Simulation summary

Within DFT-PBEsol, fluorite-type LaH2 (Fm-3m) (+3% biaxial strain in the (110) plane) is found to have a mean atomic volume of 15.2 Å3/atom. As measured, unstrained LaH2 (Fm-3m) has a volume of 15.17 Å³/atom (diffraction).